iron monoboride (I4_1/amd, #141) by r²SCAN → average volume per atom 8 Å³/atom [experimental value: FeB (Pnma): volume 8.23 Å³/atom (300 K, diffraction)]
PdCdAg2Cl6 (P1, #1) by r2SCAN+rVV10 shifted to the HSE06 gap → computed absorption onset relative to the band gap 0.20 eV, photon energy hν at the 10 per micron onset of direct absorption 2.64 eV, direct absorption coefficient at 589 nm 0.00 per μm, photovoltaic efficiency limit of a 0.5 μm film from direct optical transitions 11.5 %